With r2SCAN+rVV10, we obtain for orthorhombic Ba$_2$YMgTe$_5$ in Cmc2$_1$ a plasma frequency of 1.38 eV, a rms Fermi velocity of 2.06 ×10⁵ m/s, a resistivity times mean free path of 57.0 ×10⁻¹⁶ Ω m², a lowest plasma frequency of 1.17 eV, a highest plasma frequency of 1.68 eV and a resistivity times mean free path along best axis of 38.7 ×10⁻¹⁶ Ω m².
Calculations on orthorhombic CaYPd$_2$In$_4$ in Amm2 with r²SCAN yield a field gradient Vzz (Ca) of 2.06 ×10²¹ V/m², a field gradient's asymmetry (Ca) of 0.85, a quadrupole coupling size (Ca) of 2.03 MHz, a highest NQR line (Ca) of 0.402 MHz, a field gradient Vzz (Y) of 6.64 ×10²¹ V/m² and a field gradient's asymmetry (Y) of 0.78.
With r2SCAN+rVV10, we obtain for orthorhombic Cs$_2$GeTe$_4$ in Pnma a band centre from the valence band top (filled shells, Te 5s) of -10.33 eV, an electrons per atom (filled shells, Te 5p) of 4.5 and a band centre from the valence band top (filled shells, Te 5p) of -1.73 eV.
With a Pourbaix diagram (r2SCAN, with tabulated energies of ions and oxides), we obtain for corundum-type Mg$_4$Ta$_2$O$_9$ (pH: 7) a driving force to decompose in water at pH 7 and 1.23 V of 0.14 eV per atom, a share of its atoms other than O and H that dissolve or leave as gas at pH 7 and 1.23 V of 67 % and a volume of the solids with oxygen that it turns into at pH 7 and 1.23 V, over its own of 0.5.
Calculations on MgIn2SnO6 in R3 with r²SCAN yield an elastic constant (C11) of 296 GPa, an elastic constant (C12) of 138 GPa, an elastic constant (C13) of 98.4 GPa, an elastic constant (C33) of 232 GPa, an elastic constant (C44) of 73.3 GPa and an elastic constant (C14) of 10.5 GPa.
Calculations on LaPdPtAl in R3m with r²SCAN yield a plasma frequency of 5.06 eV, a rms Fermi velocity of 6.03 ×10⁵ m/s, a resistivity times mean free path of 12.7 ×10⁻¹⁶ Ω m², a lowest plasma frequency of 3.99 eV, a highest plasma frequency of 5.52 eV and a resistivity times mean free path along best axis of 11.3 ×10⁻¹⁶ Ω m².
With r²SCAN, we obtain for orthorhombic Mg$_2$RhB$_6$ in Pbam a resistivity times mean free path along worst axis of 125 ×10⁻¹⁶ Ω m².
With r²SCAN, we obtain for hexagonal GdTiO$_3$ in P6$_3$/mmc an energy of formation of -3.4 eV per atom.
With r²SCAN, we obtain for orthorhombic NaAl(CO$_3$)(OH)$_2$ in Imma an elastic constant (C44) of 17.9 GPa, an elastic constant (C55) of 28.6 GPa and an elastic constant (C66) of 10.2 GPa.
Calculations on a slab model of the (001) surface of Y$_2$Sb (film thickness ~8 Å) with LDA yield a work function of 2.9 eV.
Calculations on cubic Sr$_2$PdAg in Fm$\bar{3}$m with r²SCAN yield an energy of formation of -0.4 eV per atom.
Calculations on Ra3Fe3TaSi2O14 in P321 with r2SCAN+U yield an electron density of states mass of 6.9 m_e, an effective density of conduction states at 300 K of 4.5e+20 per cm³, a distance to the next conduction band of its spin of 0.00 eV, a distance to the conduction bottom of the other spin of 0.09 eV, a hole mass of 6.7 m_e and a hole density of states mass of 3.9 m_e.
With r²SCAN, we obtain for cubic Ti$_2$WZn in Fm$\bar{3}$m a states at the Fermi level of 0.94 per eV per atom.
With r²SCAN, we obtain for Ba3In2Sn9 in Immm an absorption of a small sphere in water (400 to 700 nm) of 13 μm²/μm³ and an absorption of a small sphere in water (700 to 1350 nm) of 3.9 μm²/μm³.
With r2SCAN+rVV10, we obtain for P6/mmm TaB2(10-11) on P42/nmc HfO2(100) (remark: this method failed a lab check: work of separation) a work of separation of 1.68 J/m².
With r2SCAN+rVV10 with HSE06 band edges, we obtain for the $\mathrm{Eu_{Ge}}$ defect in triclinic Ge$_4$Se$_3$S in P$\bar{1}$ (2i site at (0.24, 0.87, 0.38), under the growth conditions most favorable for the defect) a formation energy with Fermi level in mid gap of 0.52 eV.